Calculated properties

ScTi2Rh4Sb (P4/mmm, No. 123) by r2SCAN -> volume per atom 15.7 A^3/atom
Li2AgPb (Fm-3m, No. 225) by PBE -> volume per atom 18.5 A^3/atom [experiment: Li2AgPb (F-43m): volume 18.61 Å³/atom (diffraction)]
Ba2V3F12 (R3, No. 146) by r2SCAN -> largest atom-resolved magnetic moment 2.09 μ_B, saturation magnetic polarisation Js 0.13 T, energy gain of the FM state over the most stable alternative spin configuration -2.2 meV per magnetic atom
MnS2 (Pa-3, No. 205) by PBE -> a-axis length 5.527 Å, crystallographic density Dx 4.683 g/cc, mean NN distance 2.285 Å, minimum interatomic distance 2.276 Å [experiment: MnS2 (cubic, Pa-3): density 3.463 g/cm³]
SrS4O13 (P1) by r2SCAN -> optical dielectric constant 2.36
CaCN2 (R-3m, No. 166) by an estimate of Eu²⁺'s light (r²SCAN+U ΔSCF and a learned potential's force constants) -> estimated Eu²⁺ Stokes shift 0.27 eV, estimated Eu(II) PL linewidth at T = 300 K 229 meV
Ag, -1.5% biaxial strain in the (001) plane by r2SCAN (remark: doubtful: the k-mesh, or the interpolation on it, may be too coarse) -> ρph(300 K) in the ab plane 1.733 μΩ cm, phonon contribution to the c-axis resistivity at 300 K 1.759 μΩ cm, λe-ph 0.138, mean free path le of conduction electrons at 300 K 50.30 nm [experiment: unstrained Ag (Fm-3m): resistivity 1.6 μΩ cm (300 K), resistivity 1.63 μΩ cm (293 K), electron–phonon coupling constant 0.13 (recommended thermodynamic lambda)]
Li2CN2 (I4/mmm) by PBEsol -> theoretical Eg (direct) 3.645 eV
Cs3SnPb2I9 (P-3m1, No. 164) by BLYP+D3 -> E_f -1.70 eV atom⁻¹
germanane (GeH) (P-3m1, No. 164), isolated sheet, 1 layer by LDA -> cleaving energy 0.16 J/m^2
ZnWTeO6 (I222, No. 23) by r2SCAN -> crystallographic density Dx 5.89 g/cc, signed distance to the hull of all other phases (positive above) 65 meV atom⁻¹, E_coh 4.91 eV atom⁻¹
tetragonal Pt2Si, at 3 GPa by PBEsol -> a-axis length 3.915 Å, length of lattice vector c 5.912 Å, crystallographic density Dx 15.33 g/cc, mean NN distance 2.453 Å, shortest Pt nearest-neighbour distance 2.453 Å, distance from Pt to its farthest first-shell neighbor 2.956 Å [experiment: Pt2Si (I4/mmm) at ambient pressure: density 16.268 g/cm³ (X-ray); Pt2Si (tetragonal, I4/mmm) at ambient pressure: a = 3.93, c = 5.91 Å]
K3Cu3P2 (R-3m, No. 166) by r²SCAN+rVV10, for its lowest face -> surface formation energy per unit area 0.40 J/m^2, surface ionisation potential (IP) of the facet 2.02 eV
SnGe (F-43m), -0.8% biaxial strain in the (001) plane by PBEsol -> bulk modulus 55 GPa
InAlO3 (R3m, No. 160), +2.4% biaxial strain in the (0001) plane by HSE06 -> theoretical VBM–CBM gap 3.63 eV
TiOF2 (P3121, No. 152) by HSE06 -> theoretical minimum direct band gap 4.69 eV
ZnGeO3 (R-3c, No. 167) by MACE-MPA-0 (machine-learned potential) -> volume per atom 11.6 A^3/atom
K2Fe3O6 (C2/m, No. 12) by r²SCAN+U -> magnetic moment per atom 0.00 μB per atom
NbRu2Al (Fm-3m, No. 225) by PBEsol -> volume per atom 14.3 A^3/atom [experiment: volume 14.43 Å³/atom (diffraction)]
ordered Mg0.5Zn0.5O (P-6m2, No. 187), -1% uniaxial strain along [1-100] by PET-OMat-S (machine-learned potential) -> softest optical mode frequency at q = 0 (negative if unstable) 192.3 1/cm
Nb4VSn2Ge (I4/mcm) by r2SCAN -> crystallographic density Dx 8.52 g/cc, signed distance to the hull of all other phases (positive above) 8 meV atom⁻¹, E_coh 5.42 eV atom⁻¹, DOS at EF 0.38 per eV per atom
MgGeO3 (R-3c, No. 167) by PBEsol+D3(BJ) -> volume per atom 10.6 A^3/atom [experiment: MgGeO3 (C2/c): volume 10.88 Å³/atom (293 K, diffraction)]
MgGeN2 (P3m1, No. 156), +0.8% biaxial strain in the (0001) plane by PBEsol -> softest optical mode frequency at q = 0 (negative if unstable) 156.7 1/cm, mean κ_lat (T = 300 K) 50.17 W m⁻¹ K⁻¹, phonon thermal conductivity κph in the plane normal to c at 300 K 56.85 W m⁻¹ K⁻¹, directionally averaged lattice thermal conductivity at 300 K without isotope scattering 55.48 W m⁻¹ K⁻¹
Pt, +3.6% shear strain between [110] and [001] by PBEsol -> resistivity ρ at 300 K 8.0 μΩ cm [experiment: unstrained Pt (Fm-3m): resistivity 10.6 μΩ cm (bulk)]
hexagonal close-packed Re, -2.4% biaxial strain in the (0001) plane by r2SCAN -> volume per atom 14.2 A^3/atom [experiment: unstrained Re (P63/mmc): volume 14.71 Å³/atom (diffraction)]
ZrSSe (P3m1, No. 156), isolated sheet, 3 layers by PBE+D3(BJ) -> cleaving energy 0.46 J/m^2
GaAl3P4 (P21) by DD-RSH-CAM with spin-orbit coupling -> theoretical VBM–CBM gap 2.65 eV
Li2Ni4TeO8 (I4/mmm, No. 139) by r²SCAN+U -> largest atom-resolved magnetic moment 1.67 μ_B, saturation magnetic polarisation Js 0.00 T, energy gain of the FM state over the most stable alternative spin configuration -97 meV per magnetic atom
FeScBr (P4/nmm, No. 129) by r²SCAN+rVV10 -> E_f -0.71 eV atom⁻¹
Y2PuRu (P4/mmm, No. 123) by PBE -> magnetic moment per atom 0.00 μB per atom
La3Cu3P4 (I-43d) by r2SCAN (remark: without LO-TO splitting) -> ω_max(Γ) 266 1/cm
Cs2NbO3Cl (P4mm, No. 99) by r²SCAN+rVV10 -> crystallographic density Dx 4.78 g/cc, E_coh 5.19 eV atom⁻¹